Simulation summary

* Ga2LaPd2 (P4/nmm, #129): r2SCAN phonon cut-off frequency ν_max 216 1/cm, ⟨ωph⟩ 122 1/cm, Debye temperature from the mean phonon frequency 234 K, widest gap in the phonon density of states 0 1/cm, zero-point energy 22.6 meV atom⁻¹, specific heat at constant volume at 298 K 0.245 J/(g K); vs lab value: Ga2LaPd2 (Cmme): Debye temperature = 174 K (calorimetric, T^3 term of the low-temperature heat capacity)
* BLa3N2O3 (Pnma, #62), negative charge carriers (e⁻): r²SCAN + spin-orbit coupling thermoelectric power at 300 K and a carrier density of 1e+18 cm⁻³ -442 uV/K, thermoelectric power at 300 K and a carrier density of 1e+19 cm⁻³ -248 uV/K, thermoelectric power at 300 K and a carrier density of 1e+20 cm⁻³ -91 uV/K